{"formula": "Sr4GeN4", "sg": "P21/c", "case": "at 300 K", "xc": "r2SCAN meta-GGA", "κ_L,a [W/mK]": 2.3, "b-axis lattice thermal conductivity [W/mK]": 1.6, "c-axis phonon thermal conductivity k_ph [W/mK]": 1.6}
{"formula": "Ni5O8", "sg": "C2/m, monoclinic", "case": "calculated at 300 K", "xc": "r2SCAN+U", "κ_L [W/mK]": 38, "lattice thermal conductivity κ_pure of isotopically pure material [W/mK]": 39, "κ_L at 100 nm grain size [W/mK]": 17, "lattice thermal diffusivity [mm²/s]": 12, "C_V per unit volume [MJ/(m³ K)]": 3.05, "heat-capacity-weighted anharmonic linewidth (% of frequency)": 0.58}
{"formula": "RbAsO2", "sg": "Pbcm, orthorhombic", "case": "calculated at 300 K", "xc": "r2SCAN meta-GGA", "κ_L [W/mK]": 2.3, "lattice thermal conductivity κ_pure of isotopically pure material [W/mK]": 2.4, "κ_L at 100 nm grain size [W/mK]": 1.9, "lattice thermal diffusivity [mm²/s]": 1.4, "C_V per unit volume [MJ/(m³ K)]": 1.73, "heat-capacity-weighted anharmonic linewidth (% of frequency)": 3.8}
{"formula": "Sc4SbN3", "sg": "P6_3/mmc, hexagonal", "case": "calculated at 600 K", "xc": "r2SCAN meta-GGA", "remark": "metallic, and in good metals electrons carry most of the heat; the lattice part leaves out scattering by electrons, so may be too high", "κ_L,a [W/mK]": 6.3, "b-axis lattice thermal conductivity [W/mK]": 6.3, "c-axis phonon thermal conductivity k_ph [W/mK]": 2.4}
{"formula": "ilmenite CoMnO3", "case": "calculated at 300 K", "xc": "r2SCAN+U", "κ_L,a [W/mK]": 20, "b-axis lattice thermal conductivity [W/mK]": 20, "c-axis phonon thermal conductivity k_ph [W/mK]": 15}
{"formula": "BaP2", "sg": "P21/c", "case": "at 300 K", "xc": "r2SCAN+rVV10", "κ_L [W/mK]": 0.79, "lattice thermal conductivity κ_pure of isotopically pure material [W/mK]": 0.79, "κ_L at 100 nm grain size [W/mK]": 0.68, "lattice thermal diffusivity [mm²/s]": 0.56, "C_V per unit volume [MJ/(m³ K)]": 1.42, "heat-capacity-weighted anharmonic linewidth (% of frequency)": 4.4}
{"formula": "Sm3GaO6", "sg": "Cmc2_1, orthorhombic", "case": "calculated at 300 K", "xc": "r2SCAN meta-GGA", "κ_L,a [W/mK]": 4.9, "b-axis lattice thermal conductivity [W/mK]": 4.2, "c-axis phonon thermal conductivity k_ph [W/mK]": 6.2}
{"formula": "CoRh2O4", "sg": "Fd-3m, cubic", "case": "calculated at 600 K", "xc": "r2SCAN+U", "κ_L [W/mK]": 27, "lattice thermal conductivity κ_pure of isotopically pure material [W/mK]": 27, "κ_L at 100 nm grain size [W/mK]": 15, "lattice thermal diffusivity [mm²/s]": 7.7, "C_V per unit volume [MJ/(m³ K)]": 3.45, "heat-capacity-weighted anharmonic linewidth (% of frequency)": 0.78}
{"formula": "BaTaNbS6", "sg": "P3", "case": "at 300 K", "xc": "r2SCAN+rVV10", "κ_L [W/mK]": 0.76, "lattice thermal conductivity κ_pure of isotopically pure material [W/mK]": 0.76, "κ_L at 100 nm grain size [W/mK]": 0.66, "lattice thermal diffusivity [mm²/s]": 0.49, "C_V per unit volume [MJ/(m³ K)]": 1.54, "heat-capacity-weighted anharmonic linewidth (% of frequency)": 5.3}
{"formula": "YAgGe", "sg": "F-43m, cubic", "case": "calculated at 300 K", "xc": "r2SCAN meta-GGA", "remark": "metallic, and in good metals electrons carry most of the heat; the lattice part leaves out scattering by electrons, so may be too high", "κ_L [W/mK]": 4.2, "lattice thermal conductivity κ_pure of isotopically pure material [W/mK]": 4.3, "κ_L at 100 nm grain size [W/mK]": 2.2, "lattice thermal diffusivity [mm²/s]": 2.4, "C_V per unit volume [MJ/(m³ K)]": 1.76, "heat-capacity-weighted anharmonic linewidth (% of frequency)": 1.5}
{"formula": "ZnS", "sg": "P3m1, trigonal", "case": "calculated at 300 K", "xc": "r2SCAN meta-GGA", "κ_L,a [W/mK]": 33, "b-axis lattice thermal conductivity [W/mK]": 33, "c-axis phonon thermal conductivity k_ph [W/mK]": 30, "observed": "ZnS (F-43m): thermal conductivity = 27 W/(m K) (300 K); ZnS (wurtzite, P63mc): thermal conductivity = 27 W/(m K) (in the basal plane)"}
{"formula": "KV(HPO3)2", "sg": "Cmc2_1, orthorhombic", "case": "calculated at 300 K", "xc": "r2SCAN+U", "κ_L [W/mK]": 1.8, "lattice thermal conductivity κ_pure of isotopically pure material [W/mK]": 1.8, "κ_L at 100 nm grain size [W/mK]": 1.7, "lattice thermal diffusivity [mm²/s]": 0.89, "C_V per unit volume [MJ/(m³ K)]": 2.00}
{"formula": "SnTe2Se6", "sg": "C2/m", "case": "at 300 K", "xc": "r2SCAN+rVV10", "κ_L [W/mK]": 2.7, "lattice thermal conductivity κ_pure of isotopically pure material [W/mK]": 2.8, "κ_L at 100 nm grain size [W/mK]": 1.9, "lattice thermal diffusivity [mm²/s]": 1.9, "C_V per unit volume [MJ/(m³ K)]": 1.47, "heat-capacity-weighted anharmonic linewidth (% of frequency)": 5.0}
{"formula": "La2CrO2Se2", "sg": "P-1, triclinic", "case": "calculated at 600 K", "xc": "r2SCAN meta-GGA", "κ_L,a [W/mK]": 1.8, "b-axis lattice thermal conductivity [W/mK]": 2.0, "c-axis phonon thermal conductivity k_ph [W/mK]": 1.3}
{"formula": "BaAuF6", "sg": "P-1, triclinic", "case": "calculated at 300 K", "xc": "r2SCAN meta-GGA", "κ_L,a [W/mK]": 2.1, "b-axis lattice thermal conductivity [W/mK]": 1.9, "c-axis phonon thermal conductivity k_ph [W/mK]": 1.8}
{"formula": "ErBi2O4I", "sg": "P4/mmm, tetragonal", "case": "calculated at 300 K", "xc": "r2SCAN meta-GGA", "κ_L,a [W/mK]": 7.2, "b-axis lattice thermal conductivity [W/mK]": 7.2, "c-axis phonon thermal conductivity k_ph [W/mK]": 1.3}
{"formula": "TaPtAl", "sg": "F-43m, cubic", "case": "calculated at 300 K", "xc": "r2SCAN meta-GGA", "κ_L [W/mK]": 57, "lattice thermal conductivity κ_pure of isotopically pure material [W/mK]": 58, "κ_L at 100 nm grain size [W/mK]": 21, "lattice thermal diffusivity [mm²/s]": 27, "C_V per unit volume [MJ/(m³ K)]": 2.08, "heat-capacity-weighted anharmonic linewidth (% of frequency)": 0.19}
{"formula": "La2O2Te", "sg": "P6_3/mmc, hexagonal", "case": "calculated at 600 K", "xc": "r2SCAN meta-GGA", "κ_L,a [W/mK]": 3.5, "b-axis lattice thermal conductivity [W/mK]": 3.5, "c-axis phonon thermal conductivity k_ph [W/mK]": 3.6}
{"formula": "L12 Pt3Ag", "sg": "Pm-3m", "case": "at 600 K", "xc": "r2SCAN meta-GGA", "remark": "metallic, and in good metals electrons carry most of the heat; by r2SCAN, their part is 82 W/(m K) at 300 K; the lattice part leaves out scattering by electrons, so may be too high", "κ_L [W/mK]": 2.5, "lattice thermal conductivity κ_pure of isotopically pure material [W/mK]": 2.5, "κ_L at 100 nm grain size [W/mK]": 2.2, "lattice thermal diffusivity [mm²/s]": 0.96, "C_V per unit volume [MJ/(m³ K)]": 2.63, "heat-capacity-weighted anharmonic linewidth (% of frequency)": 4.1}
{"formula": "CaMnSn", "sg": "P4/nmm, tetragonal", "case": "calculated at 600 K", "xc": "r2SCAN meta-GGA", "κ_L [W/mK]": 2.1, "lattice thermal conductivity κ_pure of isotopically pure material [W/mK]": 2.2, "κ_L at 100 nm grain size [W/mK]": 1.6, "lattice thermal diffusivity [mm²/s]": 1.3, "C_V per unit volume [MJ/(m³ K)]": 1.63, "heat-capacity-weighted anharmonic linewidth (% of frequency)": 2.2}
{"formula": "LTT Nd2NiO4", "case": "calculated at 300 K", "xc": "r2SCAN+U", "κ_L,a [W/mK]": 3.4, "b-axis lattice thermal conductivity [W/mK]": 3.4, "c-axis phonon thermal conductivity k_ph [W/mK]": 3.6}
{"formula": "Mg3CdSe4", "sg": "P-43m", "case": "at 300 K", "xc": "r2SCAN+rVV10", "κ_L [W/mK]": 8.5, "lattice thermal conductivity κ_pure of isotopically pure material [W/mK]": 8.9, "κ_L at 100 nm grain size [W/mK]": 4.5, "lattice thermal diffusivity [mm²/s]": 5.9, "C_V per unit volume [MJ/(m³ K)]": 1.45, "heat-capacity-weighted anharmonic linewidth (% of frequency)": 0.83}
{"formula": "RbEuO2", "sg": "R-3m, rhombohedral", "case": "calculated at 300 K", "xc": "r2SCAN meta-GGA", "κ_L [W/mK]": 6.9, "lattice thermal conductivity κ_pure of isotopically pure material [W/mK]": 6.9, "κ_L at 100 nm grain size [W/mK]": 5.2, "lattice thermal diffusivity [mm²/s]": 3.3, "C_V per unit volume [MJ/(m³ K)]": 2.08, "heat-capacity-weighted anharmonic linewidth (% of frequency)": 1.9}
{"formula": "LaAsO3", "sg": "P2_1/c, monoclinic", "case": "calculated at 600 K", "xc": "r2SCAN meta-GGA", "κ_L [W/mK]": 2.0, "lattice thermal conductivity κ_pure of isotopically pure material [W/mK]": 2.0, "κ_L at 100 nm grain size [W/mK]": 1.7, "lattice thermal diffusivity [mm²/s]": 0.77, "C_V per unit volume [MJ/(m³ K)]": 2.56, "heat-capacity-weighted anharmonic linewidth (% of frequency)": 4.5}
{"formula": "Mn2FeNbO6", "sg": "R3", "case": "at 300 K", "xc": "r2SCAN+U", "κ_L,a [W/mK]": 5.2, "b-axis lattice thermal conductivity [W/mK]": 5.2, "c-axis phonon thermal conductivity k_ph [W/mK]": 4.9}
{"formula": "orthorhombic CuGeO3", "sg": "Pmma", "case": "at 600 K", "xc": "r2SCAN+rVV10", "κ_L,a [W/mK]": 2.6, "b-axis lattice thermal conductivity [W/mK]": 9.5, "c-axis phonon thermal conductivity k_ph [W/mK]": 1.9}
{"formula": "NiPtF6", "sg": "P-31c", "case": "at 300 K", "xc": "r2SCAN+U", "κ_L,a [W/mK]": 7.4, "b-axis lattice thermal conductivity [W/mK]": 7.4, "c-axis phonon thermal conductivity k_ph [W/mK]": 9.8}
{"formula": "Rb3PS4", "sg": "Pnma, orthorhombic", "case": "calculated at 300 K", "xc": "r2SCAN+rVV10", "κ_L,a [W/mK]": 0.37, "b-axis lattice thermal conductivity [W/mK]": 0.49, "c-axis phonon thermal conductivity k_ph [W/mK]": 0.33}
{"formula": "TlScS2", "sg": "P6_3/mmc, hexagonal", "case": "calculated at 300 K", "xc": "r2SCAN meta-GGA", "κ_L [W/mK]": 2.3, "lattice thermal conductivity κ_pure of isotopically pure material [W/mK]": 2.3, "κ_L at 100 nm grain size [W/mK]": 1.9, "lattice thermal diffusivity [mm²/s]": 1.4, "C_V per unit volume [MJ/(m³ K)]": 1.67, "heat-capacity-weighted anharmonic linewidth (% of frequency)": 6.2}
{"formula": "MnGaIrO6", "sg": "C2/c, monoclinic", "case": "calculated at 600 K", "xc": "r2SCAN+U", "κ_L,a [W/mK]": 4.7, "b-axis lattice thermal conductivity [W/mK]": 5.2, "c-axis phonon thermal conductivity k_ph [W/mK]": 3.9}
{"formula": "Sc2Te3", "sg": "P-31c, trigonal", "case": "calculated at 600 K", "xc": "r2SCAN+rVV10", "κ_L,a [W/mK]": 1.8, "b-axis lattice thermal conductivity [W/mK]": 1.8, "c-axis phonon thermal conductivity k_ph [W/mK]": 1.4}
{"formula": "ordered In0.5Al0.5Sb", "sg": "I-42d, tetragonal", "case": "calculated at 300 K", "xc": "r2SCAN+rVV10", "κ_L,a [W/mK]": 15, "b-axis lattice thermal conductivity [W/mK]": 15, "c-axis phonon thermal conductivity k_ph [W/mK]": 14}